DFT results

LaFeN2 (P3121) by r2SCAN -> volume 15 A^3/atom
CoZn (Pmma) by r2SCAN -> volume 12 A^3/atom
CoGa2O5 (R-3m) by r²SCAN+U -> volume 11 A^3/atom
UNI (P4/nmm) by rVV10 -> volume 24 A^3/atom [measured: volume 24.43 Å³/atom (diffraction)]
Br (Cmce), at 4 GPa by rVV10 -> volume 27 A^3/atom [measured: Br (Cmce) at ambient pressure: volume 33.99 Å³/atom (250 K, diffraction)]
TaMoSi2C4 (P3m1) by r²SCAN+SOC -> volume 12 A^3/atom
Y2MgSnO6 (P21/c) by r2SCAN -> volume 12 A^3/atom
RuIr2 (I4/mmm) by r2SCAN -> volume 14 A^3/atom
ZnGeO3 (Pnma) by r2SCAN -> volume 9 A^3/atom
BeZn3Se4 (P3m1) by PET-OMAD-S+D3(BJ) (machine-learned potential) -> volume 20 A^3/atom
CaSiO3 (I4/mcm) by r2SCAN -> volume 9 A^3/atom [measured: CaSiO3 (P-1): volume 12.56 Å³/atom (diffraction)]
Lu6Y4Te15 (C2/m) by r²SCAN+D4 -> volume 34 A^3/atom
MnTh6Cl15 (Im-3m) by r²SCAN+rVV10 -> volume 31 A^3/atom
Fe3Al (Fm-3m), -1.2% uniaxial strain along [111] by PET-OMat-S (machine-learned potential) -> volume 12 A^3/atom
CaLiGe (P63/mmc) by PBEsol -> volume 21 A^3/atom
W (Pm-3n), +1.2% biaxial strain in the (110) plane by EAM (force field) -> volume 15 A^3/atom [measured: unstrained W (Pm-3n): volume 16.42 Å³/atom (diffraction)]
Cd2Sn2SbAs3 (C2) by r²SCAN+rVV10 -> volume 29 A^3/atom
Fe3Pd3Pt2 (Pmmm) by r2SCAN -> volume 14 A^3/atom
AlB4Sb5 (R3m) by LDA -> volume 20 A^3/atom
Cu4Ni2SiGeO10 (Cm) by PET-OMat-S (machine-learned potential) -> volume 12 A^3/atom
Mg7TiV8O16 (P-1) by HSE06 -> volume 10 A^3/atom
Sr2CuGa2P3 (P-6m2) by r2SCAN -> volume 22 A^3/atom
ZnGaIO6 (P312) by r²SCAN+rVV10 -> volume 10 A^3/atom
wurtzite InAs (P63mc), +0.8% uniaxial strain along [0001] by PET-MAD-S 1.6+D3(BJ) (machine-learned potential) -> volume 28 A^3/atom [measured: unstrained InAs (F-43m): volume 27.79 Å³/atom (diffraction)]
Y9Mg4Ru (P63/mmc) by r2SCAN -> volume 29 A^3/atom
CoGe2 (P-62m) by r2SCAN -> volume 14 A^3/atom
Ra3Sc4O9 (R-3m) by r2SCAN -> volume 15 A^3/atom
LiBaPaTe3 (P21/m) by r²SCAN+rVV10 -> volume 33 A^3/atom
Al3Te2 (R-3m) by PBEsol -> volume 24 A^3/atom
ordered Ba0.75Sr0.25 (P2/m) by r2SCAN -> volume 64 A^3/atom
LiCuMnCl6 (P42nm) by r²SCAN+U -> volume 22 A^3/atom
CsTiO6Cl (P312) by PBEsol -> volume 15 A^3/atom